Tl2Sn2S5 [C2/c]
functional: r2SCAN+rVV10
cell volume per atom: 26.0 Å3/atom
experimental value: volume 25.97 Å³/atom (diffraction)

TaRuBi [No. 216]
functional: GGA-PBEsol
bulk modulus B0: 174 GPa